Calculated properties

According to Boltzmann equation in the hybrid HSE06, wurtzite ZnS (P63mc) has a proportion of lattice thermal conductivity due to interband phonon tunnelling at 300 K (Boltzmann transport, HSE06) of 0.20 %, a max/min LTC anisotropy at 300 K (DFT-HSE06 + BTE) of 1.03, a phonon thermal conductivity κph at 300 K in the direction of poorest heat conduction, calculated with HSE06 of 35.5 W m⁻¹ K⁻¹, an avg. phonon linewidth/frequency (300 K, BTE, HSE06) of 1.92 % and an orientationally averaged κph at T = 300 K from the BTE with HSE06 force constants of 35.85 W m⁻¹ K⁻¹. When ZnS (F-43m) is measured, the thermal conductivity is 18.6 W/(m K) (polycrystal, 99.99% dense, 300 K, steady-state longitudinal heat flow).